Computed values

Measurements on unstrained Sc2GeO5 (C2/c) find a volume of 12.69 Å³/atom (diffraction). At the SG4 level, Sc2GeO5 [C2/c] (+2% [010] uniaxial strain) shows a volume of 13 Å³/atom. At the vdW-DF-cx level, Nb3WFe2 [P4/mmm] (alternating spin-up and spin-down (100) planes) shows a net moment of 0.0 μB/atom. According to r²SCAN with spin–orbit coupling, electrons in the conduction band of zircon-type ScPO4 [I41/amd] has a Seebeck coefficient at 300 K (doping 1e+18 per cm³) of -820 μV/K, a Seebeck coefficient at 300 K (doping 1e+19 per cm³) of -622 μV/K, a Seebeck coefficient at 300 K (doping 1e+20 per cm³) of -423 μV/K and a Seebeck coefficient at 300 K (doping 1e+21 per cm³) of -224 μV/K. According to DFT-r2SCAN, Mg6HfO8 [Fm-3m] has an energy above hull of 120 meV/atom, a cohesive energy of 5.64 eV/atom, a density of 4.78 g/cm³ and a formation energy with spin-orbit coupling of -3.019 eV/atom. At the r²SCAN+rVV10 with HSE06 band edges level, the Fd-3m ZnGa2O4 (100)/R-3m CuGaO2 (01-12) heterojunction shows a valence offset (film less substrate) of -3.47 eV and a conduction offset (film less substrate) of -1.49 eV. At the r²SCAN+rVV10 level, TlHgF6 [P-1] shows an energy above hull of 86 meV/atom, a cohesive energy of 2.66 eV/atom, a density of 7.16 g/cm³ and a formation energy with spin-orbit coupling of -1.593 eV/atom. At the DFT-r2SCAN level, K2Dy(CO3)(PO4) [P21/m] shows an electron density of states mass of 0.59 m_e, an effective density of conduction states at 300 K of 1.2e+19 per cm³ and a distance to the next conduction band of 1.10 eV. According to HSE06 with spin–orbit coupling, electrons in the conduction band of ordoñezite (ZnSb2O6) has a Seebeck coefficient at 600 K (doping 1e+18 per cm³) of -411 μV/K, a Seebeck coefficient at 600 K (doping 1e+19 per cm³) of -220 μV/K and a Seebeck coefficient at 600 K (doping 1e+20 per cm³) of -74 μV/K.